First-principles data

Within r²SCAN, YNiGa4 in Cmcm, no. 63 is found to have a current spin polarization (I_maj − I_min)/(I_maj + I_min) of 0.0 %, an ω_p,min over all directions of 3.62 eV, a maximum directional plasma frequency ω_p,max of 5.47 eV, a resistivity–mean free path product of 16.3 10⁻¹⁶ Ω m², a resistivity–mean free path product along the most favorable axis of 13.2 10⁻¹⁶ Ω m² and a ρ × λ (worst-case axis) of 25.3 10⁻¹⁶ Ω m².

ordered MoSSe0.5Te0.5 in P3m1, no. 156 (biaxially strained by +0.5% in the (0001) plane) was studied in PBE+rVV10L, where its calculated electronic band gap equals 0.40 eV.

BaSrPdO3 in Imm2, no. 44 was studied in r²SCAN, where its net spin moment equals 0.00 Bohr magnetons per atom.

SbSBr in Pnma was studied in optB86b-vdW, where its theoretical density equals 4.86 g/cm3. Measurements on it find a density of 4.94 g/cm³ (298 K, X-ray).

PbTc2O6 in P4/mmm, no. 123 was studied in r²SCAN, where its net spin moment equals 0.00 Bohr magnetons per atom.

V3As4O15 in Cm, no. 8 was studied in a learned potential, harmonic, on a structure that the potential relaxed and DFT didn't, where its wavenumber of the lowest-lying q = 0 optical phonon computed with an ML potential (negative for an unstable mode) equals 92 cm-1, its ML-potential frequency of the top Gamma-point phonon excluding the LO shift equals 1053 cm-1, its lowest phonon frequency at cell-doubling wavevectors from a machine-learning potential (negative if imaginary) equals 31 cm-1, its largest imaginary phonon frequency from a machine-learning potential (given as negative, 0 if none) equals 0 cm-1, its maximum phonon frequency (machine-learning potential) equals 1068 cm-1 and its mean phonon frequency ⟨ω⟩ (MLIP) equals 438 cm-1.

Within r²SCAN, IrCdIn2 in Cmcm, no. 63 is found to have a formation energy from the elements of -0.17 eV atom⁻¹.

Within GGA-PBE, C15 HfZn2 is found to have a V/N of 16.5 Å³ per atom. In experiments on it, the volume is 16.34 Å³/atom (diffraction).